compound & space group & case & theory & remark & result & measured \\
\hline
cristobalite-type BPO4 & I-4 & at 3 GPa & PBEsol & - & calculated smallest direct gap 7.803 eV & - \\
trigonal CHfOZr & P3m1 & - & PBEsol & without LO-TO splitting & top optical phonon 638 cm⁻¹ & - \\
cubic IrMgSb & F4̄3m & - & r2SCAN & - & density 9.35 g/cm³; energy above competing phases -13 meV/atom; cohesive energy 4.24 eV/atom; states at Fermi level 0.57 per eV per atom & - \\
BeZnS2 & P63mc & - & HSE06@PBE & - & calculated band gap 4.0 eV & - \\
monoclinic AuC₄N₄Tl & C2/m & gap: own, wavelength: 589, thickness: 500 & r²SCAN with independent particles and r²SCAN's gap, at 589 nm & - & refractive index at 589 nm, if that lies below the direct gap 1.85; birefringence at 589 nm, if that lies below the direct gap 0.351 & - \\
fluorite-type In₂Pt & - & - & PBEsol & - & volume 22 Å³ per atom & volume 21.48 Å³/atom (diffraction) \\
rhombohedral Mn₂O₃ & R3̄ & u: 6.8, double counting: following, kelvin: 600 & PBEsol+DMFT at 600 K with U = 6.8 eV and no U on the anions & - & magnetic ions' share of the states at the poorer edge of the gap by DMFT, taken as 0 if there is no gap or a wide band sets it 40 % & - \\
MnP-type AsV & - & - & PBE & - & net moment 0.0 μB per atom & - \\
trigonal Mg₃Se₂Te & P3m1 & - & HSEsol & - & volume 28 Å³ per atom & - \\
cubic F₃KV & Pm3̄m & on the lattice of KMgF3 & r2SCAN & without LO-TO splitting & top optical phonon 636 cm⁻¹ & - \\
monoclinic O₆SrV₂(110) slab & C2/m & - & r²SCAN+rVV10 & perhaps lowered by a distortion & surface energy 0.6 J/m² & - \\
rhombohedral AlC₂NaO₆ & R3 & - & r2SCAN & - & density 2.74 g/cm³; energy above competing phases 30 meV/atom; cohesive energy 5.75 eV/atom & - \\
tetragonal La₂MnNiO₆ & I4/m & - & r²SCAN+U & - & volume 12 Å³ per atom & - \\
trigonal FeILiO₆ & P312 & - & r2SCAN & - & energy of formation -1.0 eV per atom & - \\
tetragonal Cl₂O & I4₁/amd & - & r²SCAN+D4 & - & density 2.22 g/cm³; energy above competing phases 294 meV/atom & - \\
HfPtGa & F-43m & - & r2SCAN & - & density 12.51 g/cm³; energy above competing phases 143 meV/atom; cohesive energy 5.86 eV/atom; states at Fermi level 1.54 per eV per atom & - \\